- Ca(OH)2 (trigonal portlandite, P-3m1, 5 atoms per cell, powder XRD): cell volume V (experimental) 54.99 Å³, or 11.00 Å³ per atom
- NaBi2Sb3O11 (Pn-3, Z = 4, 293 K, diffraction): cell volume V (experimental) 855.2 Å³, or 12.58 Å³ per atom